Q: What does HSE06 give for HfTa2VO8 in C222 (at 12 GPa)?
A: The computed energy band gap is 0.0 eV.

Task: estimate the G0W0 with spin-orbit coupling result for PbZrO4 in P-421m.
Answer: computed energy band gap 2.6 eV

Q: What does HSE06 give for cubic Sr$_{6}$CeO$_{8}$ in #225?
A: The computed energy band gap is 4.6 eV.

Q: What does PBEsol give for rhombohedral CaZn$_{2}$Ga in #166?
A: The computed energy band gap is 0.0 eV.

Task: estimate the HSE06 result for rutile NbO$_{2}$ (at 2.5 GPa).
Answer: computed energy band gap 0.0 eV
Experimentally, NbO2 (I41/a) at ambient pressure has a band gap of 0.88 eV.

Q: What does rMS-RPBEl give for A15 Ti3Ir in Pm-3n?
A: The computed energy band gap is 0.0 eV.
In the lab, it shows a band gap of 0 eV (a metal, no gap).

Q: What does GW (G0W0 from r2SCAN) give for brownmillerite Ca$_{2}$Al$_{2}$O$_{5}$?
A: The computed energy band gap is 6.4 eV.

Q: What does r2SCAN give for monoclinic Y$_{6}$InP$_{2}$S$_{3}$ in #12?
A: The computed energy band gap is 0.0 eV.

Q: What does PBE+D3 give for chalcopyrite AgAlTe$_{2}$?
A: The computed energy band gap is 1.2 eV.
Experimentally, it has a band gap of 2.27 eV (chalcopyrite, direct).

Q: What does HSE06 give for CuMoO$_{4}$-III(001) (17.4 Å thick) (remark: not the ground state)?
A: The computed energy band gap is 2.7 eV.

Task: estimate the HSE06 result for cubic RaSnO$_{3}$ in #221.
Answer: computed energy band gap 2.0 eV

Q: What does HISS give for monoclinic BaZnSn in #12?
A: The computed energy band gap is 0.0 eV.

Q: What does BLYP give for tetragonal Sr$_{2}$CaAg$_{3}$ in #123?
A: The computed energy band gap is 0.0 eV.

Task: estimate the HSE06 result for hexagonal HfCl$_{3}$ in #193.
Answer: computed energy band gap 0.0 eV

Task: estimate the HSE06 result for hexagonal Ag$_{2}$V$_{3}$PoS$_{6}$ in #189.
Answer: computed energy band gap 0.7 eV

Q: What does r2SCAN give for Sc3CoSb2 in Pnma?
A: The computed energy band gap is 0.0 eV.